compound & symmetry & case & experiment & method & remark & result \\
\hline
TiSiC2 & P-4m2 & - & - & MACE-MPA-0 (machine-learned potential) & - & elastic stiffness coefficient c44 79.54 GPa; Poisson's ratio from the Hill-averaged bulk and shear moduli 0.340; longitudinal sound speed in the polycrystalline material 8.416 km/s; transverse sound velocity vt of the polycrystalline aggregate 4.143 km/s; Debye temperature (elastic) 608.1 K \\
TaTiRu2 & P4/mmm & - & - & MACE-MPA-0 (machine-learned potential) & - & elastic stiffness coefficient c44 66.95 GPa; Poisson's ratio from the Hill-averaged bulk and shear moduli 0.380; longitudinal sound speed in the polycrystalline material 5.068 km/s; transverse sound velocity vt of the polycrystalline aggregate 2.231 km/s; Debye temperature (elastic) 303.0 K \\
KAuF4 & I4/mcm & - & - & PET-OMAD-S (machine-learned potential) & - & elastic stiffness coefficient c44 11.53 GPa; Poisson's ratio from the Hill-averaged bulk and shear moduli 0.310; longitudinal sound speed in the polycrystalline material 2.657 km/s; transverse sound velocity vt of the polycrystalline aggregate 1.395 km/s; Debye temperature (elastic) 179.8 K \\
HfMoN & P3m1 & - & - & PET-OMat-S (machine-learned potential) & - & elastic stiffness coefficient c44 82.77 GPa; Poisson's ratio from the Hill-averaged bulk and shear moduli 0.297; longitudinal sound speed in the polycrystalline material 5.511 km/s; transverse sound velocity vt of the polycrystalline aggregate 2.959 km/s; Debye temperature (elastic) 410.3 K \\
BeZnS2 & P3m1 & - & - & PET-OMAD-S (machine-learned potential) & - & elastic stiffness coefficient c44 40.21 GPa; Poisson's ratio from the Hill-averaged bulk and shear moduli 0.271; longitudinal sound speed in the polycrystalline material 6.501 km/s; transverse sound velocity vt of the polycrystalline aggregate 3.646 km/s; Debye temperature (elastic) 472.7 K \\
ScInGaAlO6 & R3 & 1/1 superlattice & - & SevenNet-0 (machine-learned potential) & - & elastic stiffness coefficient c44 62.72 GPa; maximum zone-centre phonon frequency ω_max of the modelled cell 636.0 1/cm; Poisson's ratio from the Hill-averaged bulk and shear moduli 0.310; longitudinal sound speed in the polycrystalline material 6.928 km/s; transverse sound velocity vt of the polycrystalline aggregate 3.635 km/s; Debye temperature (elastic) 547.3 K \\
HfNiGe & F-43m & - & - & DFT (PBEsol) & - & elastic stiffness coefficient c44 93.92 GPa; Poisson's ratio from the Hill-averaged bulk and shear moduli 0.261; longitudinal sound speed in the polycrystalline material 5.140 km/s; transverse sound velocity vt of the polycrystalline aggregate 2.925 km/s; Debye temperature (elastic) 383.2 K \\
La2O2Se & P-3m1 & - & - & DFT (PBEsol) & - & elastic stiffness coefficient c44 62.17 GPa; maximum zone-centre phonon frequency ω_max of the modelled cell 447.3 1/cm; Poisson's ratio from the Hill-averaged bulk and shear moduli 0.284; longitudinal sound speed in the polycrystalline material 5.129 km/s; transverse sound velocity vt of the polycrystalline aggregate 2.819 km/s; Debye temperature (elastic) 344.0 K \\
Al2PSb & R3m & - & - & PET-OMAD-S (machine-learned potential) & - & elastic stiffness coefficient c44 28.26 GPa; Poisson's ratio from the Hill-averaged bulk and shear moduli 0.295; Vickers hardness predicted by an empirical model 4.571 GPa; longitudinal sound speed in the polycrystalline material 5.446 km/s; transverse sound velocity vt of the polycrystalline aggregate 2.938 km/s; Debye temperature (elastic) 336.3 K \\
VTaB2 & P-6m2 & - & - & MACE-MPA-0 (machine-learned potential) & - & elastic stiffness coefficient c44 54.12 GPa; Poisson's ratio from the Hill-averaged bulk and shear moduli 0.383 \\
AlCu & P6_3/mmc & - & - & EAM (force field) & doubtful: it relaxed to a cell whose proportions differ from the given one's by over 8% & elastic stiffness coefficient c44 29.79 GPa; Poisson's ratio from the Hill-averaged bulk and shear moduli 0.355; longitudinal sound speed in the polycrystalline material 5.181 km/s; transverse sound velocity vt of the polycrystalline aggregate 2.456 km/s; Debye temperature (elastic) 338.1 K \\
Y3GaN4 & P-4m2 & - & - & PET-OMAD-S (machine-learned potential) & - & elastic stiffness coefficient c44 45.83 GPa; Poisson's ratio from the Hill-averaged bulk and shear moduli 0.385; longitudinal sound speed in the polycrystalline material 5.616 km/s; transverse sound velocity vt of the polycrystalline aggregate 2.428 km/s; Debye temperature (elastic) 324.1 K \\
Pb2SnSSe2 & I4mm & - & - & DFT (PBEsol) & - & elastic stiffness coefficient c44 16.34 GPa; Poisson's ratio from the Hill-averaged bulk and shear moduli 0.271; longitudinal sound speed in the polycrystalline material 3.577 km/s; transverse sound velocity vt of the polycrystalline aggregate 2.004 km/s; Debye temperature (elastic) 221.9 K \\
HfCu2In & Fm-3m & - & - & DFT (PBEsol) & - & elastic stiffness coefficient c44 81.77 GPa; Poisson's ratio from the Hill-averaged bulk and shear moduli 0.322; longitudinal sound speed in the polycrystalline material 4.381 km/s; transverse sound velocity vt of the polycrystalline aggregate 2.246 km/s; Debye temperature (elastic) 299.0 K \\
MoRuNiAl & P4mm & - & - & MACE-MPA-0 (machine-learned potential) & - & elastic stiffness coefficient c44 103.1 GPa; Poisson's ratio from the Hill-averaged bulk and shear moduli 0.300; longitudinal sound speed in the polycrystalline material 6.009 km/s; transverse sound velocity vt of the polycrystalline aggregate 3.210 km/s; Debye temperature (elastic) 448.2 K \\
LuCo3B2 & P6/mmm & - & Debye temperature 476 K (calorimetric, specific heat) & PET-OMAD-S (machine-learned potential) & - & elastic stiffness coefficient c44 120.7 GPa; maximum zone-centre phonon frequency ω_max of the modelled cell 698.1 1/cm; Poisson's ratio from the Hill-averaged bulk and shear moduli 0.273; longitudinal sound speed in the polycrystalline material 6.083 km/s; transverse sound velocity vt of the polycrystalline aggregate 3.397 km/s; Debye temperature (elastic) 518.6 K \\
Rb3As & P6_3/mmc & - & - & PET-OMAD-S (machine-learned potential) & - & elastic stiffness coefficient c44 4.20 GPa; Poisson's ratio from the Hill-averaged bulk and shear moduli 0.302; longitudinal sound speed in the polycrystalline material 2.316 km/s; transverse sound velocity vt of the polycrystalline aggregate 1.233 km/s; Debye temperature (elastic) 118.2 K \\
Li2AuSn & F-43m & at a pressure of 4 GPa & - & DFT (PBEsol) & - & elastic stiffness coefficient c44 59.33 GPa; Poisson's ratio from the Hill-averaged bulk and shear moduli 0.337 \\
WMoCGe & P3m1 & - & - & MACE-MPA-0 (machine-learned potential) & - & elastic stiffness coefficient c44 66.35 GPa; Poisson's ratio from the Hill-averaged bulk and shear moduli 0.341; longitudinal sound speed in the polycrystalline material 5.206 km/s; transverse sound velocity vt of the polycrystalline aggregate 2.558 km/s; Debye temperature (elastic) 365.7 K \\
Al2PAs & R-3m & - & - & MACE-MPA-0 (machine-learned potential) & - & elastic stiffness coefficient c44 49.10 GPa; Poisson's ratio from the Hill-averaged bulk and shear moduli 0.300; longitudinal sound speed in the polycrystalline material 6.258 km/s; transverse sound velocity vt of the polycrystalline aggregate 3.347 km/s; Debye temperature (elastic) 431.1 K \\
NaH & Fm-3m & - & - & DFT (PBEsol) & - & elastic stiffness coefficient c44 22.45 GPa; Poisson's ratio from the Hill-averaged bulk and shear moduli 0.170; longitudinal sound speed in the polycrystalline material 5.956 km/s; transverse sound velocity vt of the polycrystalline aggregate 3.756 km/s; Debye temperature (elastic) 513.6 K \\
CdPtF6 & R-3 & - & - & PET-OMAD-S (machine-learned potential) & - & elastic stiffness coefficient c44 27.48 GPa; Poisson's ratio from the Hill-averaged bulk and shear moduli 0.279; longitudinal sound speed in the polycrystalline material 2.751 km/s; transverse sound velocity vt of the polycrystalline aggregate 1.524 km/s; Debye temperature (elastic) 209.9 K \\
antifluorite Li2Se & Fm-3m & at 1.5 GPa & - & DFT (PBEsol) & - & elastic stiffness coefficient c44 30.86 GPa; Poisson's ratio from the Hill-averaged bulk and shear moduli 0.218; longitudinal sound speed in the polycrystalline material 5.093 km/s; transverse sound velocity vt of the polycrystalline aggregate 3.056 km/s; Debye temperature (elastic) 393.1 K \\
WAlN2 & P3m1 & - & - & PET-OMat-S (machine-learned potential) & - & elastic stiffness coefficient c44 78.30 GPa; Poisson's ratio from the Hill-averaged bulk and shear moduli 0.334; longitudinal sound speed in the polycrystalline material 6.315 km/s; transverse sound velocity vt of the polycrystalline aggregate 3.156 km/s; Debye temperature (elastic) 470.7 K \\
NbZr2CN2 & P3m1 & - & - & PET-OMAD-S (machine-learned potential) & - & elastic stiffness coefficient c44 184.5 GPa; Poisson's ratio from the Hill-averaged bulk and shear moduli 0.254; longitudinal sound speed in the polycrystalline material 7.658 km/s; transverse sound velocity vt of the polycrystalline aggregate 4.400 km/s; Debye temperature (elastic) 642.9 K \\
WHfSi & I4mm & - & - & MACE-MPA-0 (machine-learned potential) & - & elastic stiffness coefficient c44 63.00 GPa; Poisson's ratio from the Hill-averaged bulk and shear moduli 0.343; longitudinal sound speed in the polycrystalline material 4.411 km/s; transverse sound velocity vt of the polycrystalline aggregate 2.157 km/s; Debye temperature (elastic) 283.6 K \\
B2 NiAl & Pm-3m & - & C44 116.8 GPa (single crystal), Poisson's ratio 0.307 & DFT (PBEsol) & - & elastic stiffness coefficient c44 128.6 GPa; Poisson's ratio from the Hill-averaged bulk and shear moduli 0.302; longitudinal sound speed in the polycrystalline material 6.790 km/s; transverse sound velocity vt of the polycrystalline aggregate 3.619 km/s; Debye temperature (elastic) 529.9 K \\
fcc VH2 & - & - & - & DFT (PBEsol) & - & elastic stiffness coefficient c44 100.6 GPa; Poisson's ratio from the Hill-averaged bulk and shear moduli 0.284; longitudinal sound speed in the polycrystalline material 8.094 km/s; transverse sound velocity vt of the polycrystalline aggregate 4.445 km/s; Debye temperature (elastic) 810.8 K \\
MgZnSe2 & P3m1 & - & - & PET-OMat-S (machine-learned potential) & - & elastic stiffness coefficient c44 16.59 GPa; Poisson's ratio from the Hill-averaged bulk and shear moduli 0.323; longitudinal sound speed in the polycrystalline material 4.296 km/s; transverse sound velocity vt of the polycrystalline aggregate 2.196 km/s; Debye temperature (elastic) 249.5 K \\
TiWC & I-4m2 & - & - & PET-OMAD-S (machine-learned potential) & - & elastic stiffness coefficient c44 80.30 GPa; Poisson's ratio from the Hill-averaged bulk and shear moduli 0.311; longitudinal sound speed in the polycrystalline material 5.525 km/s; transverse sound velocity vt of the polycrystalline aggregate 2.891 km/s; Debye temperature (elastic) 414.1 K \\
TaP & P-6m2 & - & - & PET-OMAD-S (machine-learned potential) & - & elastic stiffness coefficient c44 191.1 GPa; Poisson's ratio from the Hill-averaged bulk and shear moduli 0.261; longitudinal sound speed in the polycrystalline material 5.532 km/s; transverse sound velocity vt of the polycrystalline aggregate 3.146 km/s; Debye temperature (elastic) 418.0 K \\
In & I4/mmm & - & C44 6.55 GPa (single crystal, 293 K), plasma energy 10.9 eV (unrestricted Drude plus two-Lorentz fit) & RPBE & - & elastic stiffness coefficient c44 6.13 GPa; orientationally averaged unscreened plasma frequency 9.840 eV; ħω_p,ab 9.892 eV; ħω_p,c 9.735 eV; bulk resistivity × MFP, directional mean 7.634 10⁻¹⁶ Ω m²; in-plane ρλ product 7.522 10⁻¹⁶ Ω m² \\